Computed values

[r²SCAN] B2 AgCd, +2.4% uniaxial strain along [111]: density of states within about 0.2 eV of the Fermi level = 0.242 states/eV per atom, mean Fermi velocity = 15.97 10⁵ m/s, Drude plasma energy (mean over directions) = 9.321 eV, Drude plasma energy (in the basal plane) = 9.318 eV, Drude plasma energy (along c) = 9.326 eV, resistivity times mean free path, ρλ (mean over directions) = 9.020 10⁻¹⁶ Ω m²
[r²SCAN] BaCd2Sn2 in I4/mmm, no. 139: density = 6.77 g/cm³, cohesive energy = 2.57 eV/atom, states at Fermi level = 0.301 per eV per atom
[PET-OMAD-S (machine-learned potential)] hcp ruthenium in P6_3/mmc, no. 194, at 1.5 GPa: bulk modulus = 332 GPa [lab value: Ru (hcp, P63/mmc) at ambient pressure: bulk modulus 320.8 GPa]
[r²SCAN] CsRuPt3P2 in I4/mmm, no. 139: calculated band gap = 0.00 eV
[r²SCAN] LiRhO3 in R3c, no. 161: volume = 9.6 Å³/atom
[r²SCAN] ScTi3Se8 in P-3m1, no. 164: density = 4.89 g/cm³, energy above competing phases = 46 meV/atom, cohesive energy = 4.53 eV/atom, states at Fermi level = 0.24 per eV per atom
[GGA-PBE] gadolinium disulfide (GdS2) in P2_1/c, no. 14: density = 5.91 g/cm³, energy above competing phases = 0 meV/atom [lab value: GdS2 (phase not stated): density 5.98 g/cm³ (x-ray)]
[r²SCAN] KBF4 in I-42m: bulk modulus = 20 GPa
[r²SCAN, from the Fermi surface] Mn3B4 in Immm, no. 71: mean plasma frequency = 3.88 eV
[r²SCAN+rVV10] Rb5S2Cl in P21/c: magnetic moment = 0.00 μB/atom
[r²SCAN+rVV10] In2Te2Se in Imm2, no. 44: shear modulus = 14 GPa, Young's modulus = 36 GPa
[r²SCAN] CaTi4N5 in R-3m, no. 166: logarithmic mean energy of the phonons that couple in r2SCAN = 30.6 meV, London penetration depth without defects in r2SCAN = 60 nm, coherence length without defects in r2SCAN = 32 nm, spread of the superconducting gap over the Fermi surface in r2SCAN = 30 %, product of λ and the phonons' mean square energy in r2SCAN = 1135 meV²
[r²SCAN] Cd2PbAs2 in P-3m1, no. 164: volume = 25.4 Å³/atom
[MS2] TiSnS3Se in P3m1, no. 156: calculated band gap = 0.21 eV
[r²SCAN+rVV10] sodium fluoride (NaF) in P4_2/mcm, no. 132: static dielectric constant = 4.0 [lab value: NaF (NaCl type, Fm-3m): static permittivity 4.9]
[r²SCAN] Y3CoNi2Ga3 in P-62m, no. 189, no spin: shear modulus = 29 GPa, Young's modulus = 80 GPa
[r²SCAN+rVV10] cesium copper trichloride (CsCuCl3) in P6_122, no. 178: calculated least direct gap = 0.97 eV [lab value: CsCuCl3 (hexagonal, P6122): optical gap 2.2 eV (film, 298 K, direct, UV-Vis Tauc plot)]
[GGA-PBE] orthorhombic calcium hafnate in Pnma, no. 62: density = 6.81 g/cm³, energy above competing phases = -34 meV/atom, cohesive energy = 6.88 eV/atom
[GGA-PBEsol] α-quartz silica: bulk modulus = 30 GPa [lab value: bulk modulus 37.8 GPa (α-quartz, 298 K, adiabatic, constant electric field)]
[r²SCAN] Y2Mg3ZrSi4 in Amm2, no. 38: volume = 20.1 Å³/atom
[PET-MAD-S 1.6+D3(BJ) (machine-learned potential)] zinc germanium nitride (ZnGeN2) in R-3m, no. 166, -2.4% biaxial strain in the (0001) plane (remark: without LO-TO splitting): highest zone-center phonon = 715 cm-1 [lab value: unstrained ZnGeN2 (Pna21): highest zone-centre phonon 785.9 cm⁻¹ (single crystal, polarized micro-Raman)]
[GGA-PBEsol] rock-salt CsF in Fm-3m, -3% biaxial strain in the (001) plane, other dimensions held: hole mass (harmonic mean over directions) = 1.556 m_e, energy relative to the unstrained cell = 12.39 meV/atom, mean in-plane stress, positive in tension = -2.449 GPa
[r²SCAN] Ca3Y4Te5Br8 in C2/m: density = 4.05 g/cm³, energy above competing phases = 40 meV/atom, cohesive energy = 4.23 eV/atom
[GGA-PBE] SrHgO2 in R-3m, no. 166: volume = 20.9 Å³/atom [lab value: SrHgO2 (P3221): volume 20.14 Å³/atom (diffraction)]
[r²SCAN] LaRu2Si2 in I4/mmm, no. 139: volume = 17.9 Å³/atom
[GGA-PBE] Sb2O3 in Cmc21: formation energy = -1.28 eV/atom [lab value: Sb4O6 (solid II): formation enthalpy -1440.6 kJ/mol (298 K)]
[r²SCAN] LuMg3 in Fm-3m, no. 225: magnetic moment = 0.00 μB/atom
[r²SCAN+rVV10] Ba2Bi2Se2S3 in Amm2, no. 38: magnetic moment = 0.00 μB/atom
[HSE06@PBE] InGaP2 in P3m1, +3.6% uniaxial strain along [0001], other dimensions held: calculated smallest direct gap = 1.151 eV [lab value: unstrained Ga0.5In0.5P (alloy, F-43m): band gap 1.85 eV (direct)]
[HSE] TlBI4 in I-42m, no. 121: calculated band gap = 3.47 eV
[r²SCAN] K2Ag(SeO4)2 in C2/m: formation energy = -1.08 eV/atom
[GGA-PBE] CsNaSe in P6_3/mmc, no. 194: magnetic moment = 0.00 μB/atom